When BaSn₂Te₃ (P-3m1, No. 164) (-1.2% [0001] uniaxial strain) is calculated with vdW-DF2, the calculated smallest valence-to-conduction band gap at the same k-point is 0.774 eV.
When Cu₂In₂Sb (P-3m1, No. 164) is calculated with r2SCAN (remark: without LO-TO splitting), the highest phonon wavenumber at q = 0 (without LO–TO splitting) is 148 cm^-1.
When a (100)-oriented surface of Zn₃Al₂Te₆ (C2, No. 5) is calculated with r²SCAN+rVV10, the surface energy is 0.55 J/m2.
When ScCrNbO₆ (P-31c, No. 163) is calculated with r²SCAN+U, the principal EFG component Vzz at the O site is 3.89 ×10²¹ V/m², the EFG asymmetry parameter η at the O site is 0.33, the magnitude of CQ(O) is 2.40 MHz and the highest-frequency O NQR line is 0.707 MHz.
We ran r2SCAN on Sr₇In₃N₂ (Cmmm, No. 65) and found that its maximum local moment m_max is 0.22 μB, its saturation magnetization is 0.00 T, its absolute spin polarisation at the Fermi level is 0.00 % and its energetic preference for ferromagnetism over the lowest-lying alternative ordering is -19 meV per magnetic atom.
We ran r²SCAN+rVV10 shifted to the HSE06 gap on tetragonal thallium monosulfide (I4/mcm, No. 140) and found that its no(589 nm) is 3.64 and its nc(589 nm) is 3.60.
We ran r²SCAN+rVV10 on Au₂GaBr₆ (C2/c, No. 15) and found that its plasma frequency ωp is 2.21 eV, its root-mean-square Fermi velocity is 5.49 ×10⁵ m/s, its ρ·λ is 55.6 ×10⁻¹⁶ Ω m², its min. plasma freq. is 0.03 eV, its maximum plasma frequency is 3.80 eV and its product of bulk resistivity and mean free path (ρ0λ) along the optimal axis is 18.7 ×10⁻¹⁶ Ω m².
When Y₂HgMn₄Te₄O₂₄ (P2₁/m, No. 11) is calculated with r²SCAN+U, the net magnetic moment μ is 0.00 μB per atom.
In experiments on K2V3O8 (P4bm), the ordered moment is 0.72 μB (single crystal, for V, 1.6 K, single-crystal neutron diffraction). We ran r²SCAN+U on K₂V₃O₈ (P4bm, No. 100) (remark: the magnetic order is undecided) and found that its maximum local moment m_max is 0.66 μB, its saturation magnetization is 0.056 T and its energetic preference for ferromagnetism over the lowest-lying alternative ordering is 0.0 meV per magnetic atom.
We ran r2SCAN on BaPtCuIn₅ (Imm2, No. 44) and found that its mean Bader atomic volume of barium is 28.2 Å^3, its mean Bader atomic volume of platinum is 26.6 Å^3, its mean Bader atomic volume of copper is 18.6 Å^3 and its mean Bader atomic volume of indium is 23.9 Å^3.
We ran r²SCAN+rVV10 on BaSrAs₄ (Pm, No. 6) (at T = 300 K) (remark: metallic, and in good metals electrons carry most of the heat; the lattice part leaves out scattering by electrons, so may be too high) and found that its κ_lat (a axis) is 2.0 W m⁻¹ K⁻¹, its κph ∥ b is 4.2 W m⁻¹ K⁻¹ and its c-axis lattice thermal conductivity is 1.4 W m⁻¹ K⁻¹.
When La2NiSnO6 (P21/c) is calculated with HSE06, the high-frequency dielectric constant is 4.33, the optical refractive index is 2.08, the linear birefringence is 0.028, the below-gap reflectance is 0.123 and the electronic polarizability is 16.3 Å³ per formula unit.
When monoclinic arsenic triselenide (P2₁/c, No. 14) is calculated with r²SCAN+rVV10, the E_exfol is 20.0 meV/Å².
When a (10-11)-oriented surface of BaAg₂S₂ (P-3m1, No. 164) (Ag-terminated, with S beneath, from the bulk band edges) is calculated with HSE06, the surface IP is 4.75 eV.
When monoclinic HfZrO₄(001) [ferroelectric hafnia (100)] with a ZnAl₂S₄(100) overlayer is calculated with r²SCAN+rVV10, the ideal work of separation (W_sep) is 1.38 J/m2, the minimum atom–atom distance between film and substrate is 1.75 Å and the dipole-induced potential shift at the interface is 0.74 eV.
We ran r²SCAN+rVV10 on amorphous Si83La10Al7 oxynitride with 62% N (remark: a learned potential made the glass) and found that its ⟨Z*⟩ of Al is 2.76 e, its ⟨Z*⟩ of La is 3.96 e, its ⟨Z*⟩ of N is -2.38 e, its ⟨Z*⟩ of O is -2.00 e and its ⟨Z*⟩ of Si is 3.23 e.
When GdLu₃S₆ (P2₁/m, No. 11) (at T = 300 K) is calculated with r2SCAN, the lattice thermal conductivity κL is 3.3 W m⁻¹ K⁻¹, the lattice thermal conductivity κ_pure of isotopically pure material is 3.3 W m⁻¹ K⁻¹, the lattice thermal conductivity at a grain size of 100 nm is 2.2 W m⁻¹ K⁻¹, the thermal diffusivity α (lattice only) is 1.9 mm²/s, the isochoric heat capacity Cv is 1.72 MJ/(m³ K) and the heat-capacity-weighted anharmonic linewidth-to-frequency ratio in percent is 1.7.
When CsMgMnBr₅ (C2/c, No. 15) is calculated with r²SCAN+U+rVV10, the largest sphere-integrated spin magnetisation is 4.43 μB.
We ran r2SCAN on Ba₂SnGe₃ (Fmmm, No. 69) and found that its plasma frequency ωp is 3.74 eV, its root-mean-square Fermi velocity is 6.18 ×10⁵ m/s, its ρ·λ is 23.0 ×10⁻¹⁶ Ω m², its min. plasma freq. is 2.65 eV, its maximum plasma frequency is 4.56 eV and its product of bulk resistivity and mean free path (ρ0λ) along the optimal axis is 16.6 ×10⁻¹⁶ Ω m².
We ran r²SCAN with HSE06 band edges on interstitial nitrogen (Nᵢ) in SrBe₂N₂ (I4/mcm, No. 140) and found that its ZPL position for hole capture by a center of charge -1 is 1.54 eV and its crossing-point barrier for nonradiative multiphonon hole capture by the center in charge state -1 is 0.15 eV.
We ran PBEsol on Nb4MoWC2N4 (Cm) and found that its calculated E_gap is 0.00 eV.
When CuGe2P3 (Cc) is calculated with r²SCAN + spin-orbit coupling (remark: The undoped crystal's own electrons and holes change the coefficient by 10 μV/K or more up to 10¹⁸ per cm³ at 300 K, up to 10¹⁹ at 600 K and up to 10²⁰ at 900 K, and the second set's often at heavier doping and lower temperature too. Those values, of which some even have their sign reversed, hang on the gap, and on giving electrons and holes the same relaxation time. r2SCAN usually makes a gap too narrow. HSE06 gives these bands a gap of 0.64 eV), the Seebeck coefficient S of the undoped material in its most conductive direction at 300 K is 161 uV/K, the Seebeck coefficient S of the undoped material in its most conductive direction at 600 K is 77 uV/K, the Seebeck coefficient S of the undoped material in its most conductive direction at 900 K is 34 uV/K, the S (undoped, second-best conducting axis, 300 K) is -284 uV/K, the S (undoped, second-best conducting axis, 600 K) is -117 uV/K and the S (undoped, second-best conducting axis, 900 K) is -64 uV/K.
We ran r2SCAN on Ba₅Pt₂Au (Cmcm, No. 63) and found that its mean Bader atomic volume of barium is 42.7 Å^3, its mean Bader atomic volume of platinum is 48.3 Å^3 and its mean Bader atomic volume of gold is 53.0 Å^3.
We ran r2SCAN on RbUBS₄ (P2₁/m, No. 11) and found that its conduction-band density-of-states effective mass is 3.4 mₑ, its effective conduction band density of states (300 K) is 1.6e+20 per cm³, its energy distance to the next-lowest conduction band with the same spin orientation is 0.10 eV, its energy separation to the opposite-spin conduction band minimum is 0.86 eV, its hole effective mass is 9.8 mₑ and its valence band DOS mass is 10 mₑ.